Computed values

| Crystal | Space group | System | Method | Result | measured |
|---|---|---|---|---|---|
| ordered LaGaTe₁.₅Se₀.₅ | #6 | - | PBEsol | direction-averaged hole mass mh (harmonic mean) 0.249 m_0; G_VRH 36.87 GPa; isotropic Young's modulus in the Voigt–Reuss–Hill (VRH) scheme 91.23 GPa; max. Γ phonon freq. (computed cell) 191.7 cm⁻¹; energy relative to the composition-weighted average of LaGaSe₂ and LaGaTe₂ in their Pmc21 forms -0.498 meV atom⁻¹; VRH Poisson's ratio 0.237 | - |
| scheelite SrWO₄ | #88 | - | r2SCAN | bulk modulus 74 GPa | bulk modulus = 63 GPa (scheelite, powder, ADXRD in diamond-anvil cell) |
| beta-Cu₃Fe₄V₆O₂₄ | - | - | r²SCAN+U | energy above the convex hull 0.0 meV atom⁻¹; density 3.99 g/cc | Cu3Fe4V6O24 (lyonsite, Pnma): density = 4.215 g/cm³ (single crystal, calculated from X-ray cell) |
| Cr₂Co₉Ni | #123 | - | r2SCAN | local magnetic moment on Cr -2.88 μ_B; local magnetic moment on Ni 0.82 μ_B | - |
| CuAuIn₂Te₄ | #82 | - | r²SCAN+rVV10 | bulk modulus divided by modulus of rigidity 2.87; longitudinal wave velocity 3.38 km/s; transverse speed of sound 1.65 km/s; average elastic wave velocity vm 1.85 km/s; Debye temperature 175 K; κph,min 0.37 W/mK | - |
| Li₂NiO₂ | #164 | - | r2SCAN | wavenumber of the lowest-lying optical phonon at the Brillouin zone centre (negative if imaginary) 277.4 cm⁻¹ | - |
| Zn₃GeF₈ | #8 | - | r²SCAN shifted to the HSE06 gap | n(0) 1.50; high-frequency dielectric constant ε∞ 2.25; n at 589 nm 1.52; long-wavelength refractive-index anisotropy 0.028; optical birefringence at 589 nm 0.031; Abbe number 45 | - |
| Ta₃WS₆Te₂ | #1 | neutral v_S (site 4 of 6), 24-atom cell | HSE06+D3(BJ) | DOS within ~0.4 eV of EF 0.371 states/eV per atom | - |
| TaCo₄Al₃ | #139 | - | r2SCAN | mean ε2 over 800–2500 nm (interband only, no Drude term) 21 | - |
| CaV₄O₈(010) slab | #8 | - | r²SCAN+U | adsorption energy of H₂O at a cation site -1.39 eV; adsorption energy of CO at a cation site -0.73 eV; relative energy of adsorption ΔEad(CO) − ΔEad(H₂O) at a surface metal or metalloid ion 0.66 eV | - |
| Li₂TlMnBr₆ | #148 | - | r²SCAN+U+rVV10 | energy above the convex hull 46 meV atom⁻¹; density 4.47 g/cc; spin-orbit-corrected formation energy per atom -1.227 eV atom⁻¹ | - |
| Ir₃AlBi₂ | #189 | - | r2SCAN | magnetization M 0.00 Bohr magnetons per atom | - |